Simulation summary

crystal & space group & case & expt. & theory & remark & result \\
\hline
Al(TeO3)F & P2_1/c & - & - & r2SCAN & - & ion-clamped dielectric constant 3.55; phonon contribution to the static permittivity 6.19; index of refraction 1.88; linear birefringence 0.130; R (below Eg) 0.094; electronic dipole polarizability 8.00 Å³ per formula unit \\
silver beryllium aluminum oxide AgBe2AlO4 & R-3m & start: HSE06 & - & GW (G₀W₀@HSE06) & - & computed band gap 4.08 eV \\
LaZnPO & P4/nmm & C on P's site, in the growth that favours it most & - & r²SCAN with HSE06 band edges & further charges may be stable & midgap formation energy 2.63 eV \\
scandium magnesium germanide Sc6Mg5Ge & Cmmm & - & - & r2SCAN & - & formation energy -0.17 eV per atom \\
Y8Si3Te4Se & R-3m & - & - & r²SCAN+rVV10 & metallic, and in good metals electrons carry most of the heat & B/G 1.53; longitudinal sound velocity 4.92 km/s; transverse wave speed cT 2.91 km/s; Debye sound velocity vD 3.22 km/s; Debye temperature (ΘD) 320 K; minimum lattice contribution to the thermal conductivity 0.66 W m-1 K-1 \\
nickel zinc boride Ni21Zn2B6 & Fm-3m & - & - & r2SCAN & - & cell volume per atom 9.6 A^3/atom \\
4H-silicon carbide & - & sulfur–oxygen defect pair (S_C–O_i) & - & HSE06 & S_C–O_i(+2) is lower with its parts further apart; shallow levels aren't counted & highest stable q 2 e \\
molybdenum phosphide Mo4P3 & Pnma & - & - & r2SCAN & - & volume-normalized absorption cross section of a small nanosphere in water (400–700 nm) 11 μm²/μm³; volume-normalized absorption cross section of a small nanosphere in water (700–1350 nm) 4.1 μm²/μm³ \\
LaAg5 intermetallic & P6/mmm & - & - & r2SCAN & - & bulk elastic modulus 84 GPa \\
Co2TeSeS2 & Pm & superlattice period 1 + 1 & - & PBEsol+DMFT & - & max. instantaneous d moment 1.416 μB \\
WCo3 & I4/mmm & - & - & r2SCAN & - & nearest-neighbour spacing d(Co–Co) 2.53 angstrom; nearest-neighbour W–Co distance 2.53 angstrom \\
B-V2O5 & C2/c & (001) surface, ending in O over O, from the bulk band edges & V2O5 (Pmmn): surface electron affinity = 6.46 eV & HSE06 & - & surface electron affinity χ 5.93 eV \\
strontium calcium copper nitride SrCa4Cu2N4 & P4/ncc & - & - & r2SCAN & - & modulus of elasticity in shear 35.6 GPa; elastic modulus (E) 91.8 GPa; Poisson's ratio σ 0.29; ρ 3.53 g cm⁻³; bulk modulus B 71.6 GPa; universal anisotropy index A^U 0.32 \\
Co2VIn & P4/mmm & - & - & r2SCAN & - & fractional change in magnetic moment per fractional change in volume 1.47; bulk modulus B 158 GPa \\
C10H10BrNO3S & P-1 & - & - & r²SCAN+SOC & - & spin splitting ΔEVB 0.00 meV; coefficient α of the SOC-induced valence-band spin splitting 0.00 eV Å; conduction band spin-splitting energy 0.00 meV; conduction-band spin-splitting coefficient α 0.00 eV Å \\
P6_3/mmc VP(10-10) grown on Fm-3m Cu(110), fit 4 & - & - & - & r²SCAN+rVV10 & - & interface separation energy 2.52 J/m^2; shortest distance across the interface 2.15 angstrom; contact potential Vc 0.342 eV \\
tantalum (Ta) & Pm-3n & spin polarisation off & Ta (P-421m): volume = 18.34 Å³/atom (diffraction) & r2SCAN & - & cell volume per atom 18.5 A^3/atom \\
cerium rhodium silicide CeRhSi3 & I4mm & - & - & r2SCAN & - & average partial charge on cerium by Bader partitioning 1.53 e; average partial charge on rhodium by Bader partitioning -1.54 e; average partial charge on silicon by Bader partitioning 0.00 e \\
zinc oxide (ZnO) & P6_3mc & - & - & r2SCAN & - & spontaneous polarization Ps 87.2 μC/cm²; barrier height for polarisation switching, upper bound 265 meV/atom; polar double-well depth (upper bound) 265 meV/atom; intrinsic coercive field Ec (upper bound) 114 MV/cm; energy of the nonpolar reference structure relative to the polar phase 265 meV/atom \\
lanthanum ytterbium oxide (LaYbO3) & Pnma & T = 300 K & - & r2SCAN & - & κ_lat 2.9 W m-1 K-1; lattice thermal conductivity κ_pure of isotopically pure material 2.9 W m-1 K-1; κL at 100 nm grain size 2.0 W m-1 K-1; lattice thermal diffusivity 1.2 mm²/s; volumetric heat capacity at constant volume 2.39 MJ/(m³ K); heat-capacity-weighted phonon–phonon linewidth in per cent of frequency 4.3 \\
Ir4InSn6 intermetallic & I-42m & - & - & r2SCAN & - & elastic constant C11 203 GPa; elastic constant C12 73.8 GPa; elastic constant C13 87.4 GPa; elastic constant C33 238 GPa; elastic constant C44 60.2 GPa; elastic constant C66 26.3 GPa \\
barium strontium tungsten oxide BaSr2W2O9 & R3m & - & - & PBEsol & doubtful & hole conductivity effective mass (directional harmonic mean) 1.492 m_e \\
LaY2MgAu4 intermetallic & R-3m & - & - & r2SCAN & - & lanthanum electric field gradient (Vzz) -5.12 ×10²¹ V/m²; η of the EFG at La 0.00; La NQCC (absolute value) 25.5 MHz; highest nuclear quadrupole resonance frequency of lanthanum 5.47 MHz; yttrium electric field gradient (Vzz) 8.60 ×10²¹ V/m²; η of the EFG at Y 0.00 \\
zirconium tantalum germanide Zr2TaGe6 & C222 & - & - & r²SCAN+rVV10 & - & formation energy -0.46 eV per atom \\
SbNS2Cl6 & Immm & at 0.5 GPa & - & rVV10 & without LO-TO splitting & highest Γ-point phonon frequency 1466 1/cm \\
Cs2Th2Se5 & Cmce & - & - & r²SCAN+rVV10 & - & normalized first moment of the occupied Se 4p projected density of states about the VBM -1.87 eV \\
Y6GaTe3S2 & C2/m & - & - & r²SCAN+rVV10 & - & modulus of elasticity in shear 45.3 GPa; elastic modulus (E) 113 GPa; Poisson's ratio σ 0.24; ρ 5.65 g cm⁻³; bulk modulus B 73.1 GPa; universal anisotropy index A^U 1.1 \\
Y4Cr2NbSbO14 & C2/m & - & - & r²SCAN+U & the magnetic order is undecided & largest atomic magnetic moment 2.41 μB; lowest energy among non-FM spin configurations, referenced to FM 0.0 meV per magnetic atom \\
Au2GeBi & R-3m & - & - & r2SCAN & - & interband contribution to ε2 at 3 eV 8.1; interband contribution to ε2 at 5 eV 3.5 \\
thallium cobalt chromium chloride TlCo2CrCl8 & R-3 & - & - & r²SCAN+U+rVV10 & - & effective density of states at the valence band edge at 300 K 9.3e+20 cm^-3; ΔE to next VB (same spin) 0.00 eV; energy distance to the opposite-spin VBM 0.09 eV \\
Y(0001)/1L SnS junction & - & - & - & r²SCAN+rVV10 & the sheet didn't stay whole & rigid work of separation 4.296 J/m^2; work function Φ of the contact 3.367 eV; VL shift on addition of the two-dimensional layer 0.781 eV \\
BaY2CuO5 & Pnma & - & - & HSE06 & - & computed band gap 3.78 eV \\